Simulation summary

As₉F (P-3, trigonal) by HSE06 => theoretical band gap 1.39 eV
C₁₈H₃₀N₁₂NiO₈S₆ (P-1, triclinic) by HSE06 => theoretical band gap 3.46 eV
SrAuAs (P-6m2, hexagonal), (0001) plane strained biaxially by +0.8% by HSE06 => theoretical band gap 0.00 eV
RbNb₂PS₁₀ (Pc, monoclinic) by HSE06 => theoretical band gap 2.52 eV
YMnO2(BO3) (P212121) by r2SCAN+U => theoretical band gap 2.48 eV
Si₅H₈Cl₄ (I-4, tetragonal) by HSE06 => theoretical band gap 4.68 eV
KTl₂YCl₆ (P2₁/c, monoclinic) by HSE06 => theoretical band gap 5.29 eV
Ba₂Ni₂Ge (R-3m, rhombohedral) by HSE06 => theoretical band gap 0.00 eV
Zn₂TaN₃ (Cmc2₁, orthorhombic) by DD-r2SCANH with spin-orbit coupling => theoretical band gap 3.76 eV [measured: Zn2TaN3 (alloy, P63mc): band gap = 2.4 eV (film, UV-Vis absorption)]
C₁₆H₁₈N₄O₄ (P-1, triclinic) by HSE06 => theoretical band gap 3.12 eV
GeBiSe₃ (P-31m, trigonal) by HSE06+D3(BJ) => theoretical band gap 0.96 eV
C18H18Cl2F4N2Pd (P-1) by r2SCAN+rVV10 => theoretical band gap 2.61 eV
In3VO6 (R-3) by r2SCAN+U => theoretical band gap 0.44 eV
MoWRh₄Cu₂ (Cmmm, orthorhombic) by HSE06 => theoretical band gap 0.00 eV
GaN (P42/mnm) by LDA => theoretical band gap 1.94 eV [measured: GaN (P63mc): band gap = 3.39 eV (bulk)]
CaBi₄S₇ (Cm, monoclinic) by r2SCAN+rVV10 => theoretical band gap 1.37 eV